Laboratory data

Tc (hcp, P63/mmc, 2 atoms per cell, 298 K) | measured | unit cell volume 28.59 Å³, or 14.30 Å³ per atom
CuAlO2 (R-3m, hexagonal axes, Z = 3, powder) | measured | unit cell volume 120 Å³, or 10.00 Å³ per atom
ZrInPd2 (Fm-3m, 16 atoms per cell, polycrystal, 295 K, powder X-ray diffraction) | measured | unit cell volume 283.5 Å³, or 17.72 Å³ per atom
LiTaO3 (trigonal, R-3c, hexagonal axes, Z = 6) | measured | unit cell volume 324.8 Å³, or 10.83 Å³ per atom